DFT results

## SrScCuSeTe2 (Cmcm)
PET-OMat-S (machine-learned potential) results
K_0: 46 GPa

## BaCdS2 (No. 62)
r2SCAN+rVV10 results
V/N: 26.3 A^3/atom
experiment: volume 26.38 Å³/atom (diffraction)

## Zn4SeTe2S (No. 8)
GLLB-SC results
average electron effective mass: 0.13 m0

## L12 Ni3Sn (Pm-3m)
PBEsol + spin-orbit coupling results
TCR at 300 K: 0.36 % per K
electrical resistivity at 77 K: 5.0 μΩ·cm
300 K resistivity of a 8 nm line along the most conductive of the three axes: 79 μΩ·cm
current-weighted electron mean free path at 300 K: 19 nm
Drude relaxation time at 300 K: 51 fs
electronic heat conductivity λ_e at 300 K by the Wiedemann–Franz–Lorenz law: 22 W m-1 K-1

## NiPdZn2 (No. 225)
DFT (r2SCAN) results
unscreened plasma energy of the conduction electrons: 6.61 eV
lowest-energy plasmon: 13.45 eV
quasi-static Q_LSPR (−ε_1/ε_2) at 633 nm: 0.17
α_s (opaque sample): 34 %
daylight transmittance of a 10 nm film: 28 %
mean interband ε″ (800–2500 nm): 20

## LaScPd5Si2 (P4/mmm)
DFT (r2SCAN) results
reflectance at 450 nm: 44 %
reflectance at 550 nm: 61 %
reflectance at 633 nm: 60 %
reflectance at 650 nm: 59 %

## SrTeSe2 (Pm), holes
r2SCAN + spin-orbit coupling results
remark: The undoped crystal's own electrons and holes change the coefficient by 10 μV/K or more up to 10¹⁸ per cm³ at 600 K and up to 10¹⁹ at 900 K, and the second set's often at heavier doping and lower temperature too. Those values, of which some even have their sign reversed, hang on the gap, and on giving electrons and holes the same relaxation time. r2SCAN usually makes a gap too narrow. HSE06 gives these bands a gap of 0.78 eV
maximum power factor per unit relaxation time (PF/τ) for Seebeck magnitudes ≥ 100 μV/K at 300 K: 4.9 ×10¹⁰ W/(m K² s)

## ScZrRhZn (No. 99)
DFT (r2SCAN) results
main component V_zz of the EFG tensor at Sc: -0.54 ×10²¹ V/m²
(V_xx − V_yy)/V_zz at the Sc site: 0.00
unsigned quadrupole coupling constant (QCC) of Sc: 2.89 MHz
highest NQR transition frequency for Sc: 0.619 MHz
main component V_zz of the EFG tensor at Zr: 1.12 ×10²¹ V/m²
(V_xx − V_yy)/V_zz at the Zr site: 0.00

## Cu2ZnO4 (No. 227)
GW (G0W0@r2SCAN) results
absolute energy difference between the majority- and minority-spin VBMs: 0.56 eV
absolute energy difference between the majority- and minority-spin CBMs: 2.72 eV
quasi-particle pole strength at the valence band top: 0.68
CBM quasiparticle weight Z: 0.67

## Cs3KPo2O6 (P-3m1)
r2SCAN+rVV10 shifted to the HSE06 gap results
long-wavelength limit of the optical refractive index n_∞: 1.81
high-frequency dielectric constant: 3.27
n(589 nm): 1.85
Δn(λ → ∞): 0.075
birefringence at 589 nm: 0.087
Abbe no.: 26

## Cd2SnSiAs4 (No. 82), Co substitutional on Si (Co_Si)
the study of a defect (r2SCAN+rVV10, along one configuration coordinate) results
defect emission linewidth (FWHM) at T = 300 K: 0.15 eV

## MgFe3Ru3P4 (No. 187)
DFT (r2SCAN) results
main component V_zz of the EFG tensor at Ru: 6.14 ×10²¹ V/m²
(V_xx − V_yy)/V_zz at the Ru site: 0.85
unsigned quadrupole coupling constant (QCC) of Ru: 68.3 MHz
highest NQR transition frequency for Ru: 18.5 MHz

## CaZrSb2 (No. 166)
DFT (r2SCAN) results
mean energy for a set of vacant lattice sites: 2.28 eV

## Ca2LaSbN (P4/mmm)
DFT (r2SCAN) results
interband imaginary permittivity ε″ at 0.5 eV: 18
interband imaginary permittivity ε″ at 0.75 eV: 8.7
interband imaginary permittivity ε″ at 1 eV: 5.7
interband imaginary permittivity ε″ at 1.25 eV: 3.9
interband imaginary permittivity ε″ at 1.5 eV: 3.0
interband imaginary permittivity ε″ at 2 eV: 1.5

## LaCoIr (No. 12)
DFT (r2SCAN) results
remark: metallic, and in good metals electrons carry most of the heat
K/G: 3.35
longitudinal sound velocity v_L: 3.89 km s⁻¹
transverse wave speed c_T: 1.80 km s⁻¹
average speed of sound: 2.02 km s⁻¹
θ_Debye: 229 K
κ_L,min: 0.60 W m-1 K-1

## RhPtAl2 (No. 225)
r2SCAN+SOC results
E_form: -1.04 eV per atom

## ZrNi4Zn (No. 216), (1 0 0) slab, 2 Ni termination above Zr
DFT (r2SCAN) results
WF: 4.69 eV

## BiRhO3 (No. 63)
DFT (r2SCAN) results
⟨V_Bader⟩(Bi): 16.0 Å3
⟨V_Bader⟩(Rh): 12.1 Å3
⟨V_Bader⟩(O): 10.9 Å3

## La2Ir4AlSn3 (No. 115)
DFT (r2SCAN) results
shortest Ir–Al distance: 2.61 Å
shortest Ir–Sn distance: 2.61 Å
shortest La–Ir distance: 3.38 Å

## epsilon-Bi2O3 (No. 56), Li interstitial (Li_i)
r2SCAN with HSE06 band edges results
trap level E_t − E_v (+/0): 3.26 eV
trap depth E_c − E_t (+/0): 0.01 eV

## WMoRhCu (No. 47), same cell size and shape as WMoRhPt
hybrid DFT (HSE06) results
lowest zone-center optical phonon frequency (negative if imaginary): 107.2 cm⁻¹

## C7H15BF3N3O3S (No. 2)
r2SCAN+rVV10 results
unsigned quadrupole coupling constant (QCC) of S: 4.86 MHz
highest NQR transition frequency for S: 2.45 MHz

## WTiPt2 (No. 65)
DFT-PBEsol results
v_t (polycrystal): 2.883 km s⁻¹
elastic Debye temperature θ_D: 388.3 K

## Sr(SH)Cl (No. 12)
r2SCAN+rVV10 results
shortest H–S distance: 1.34 Å
shortest Sr–Cl distance: 2.90 Å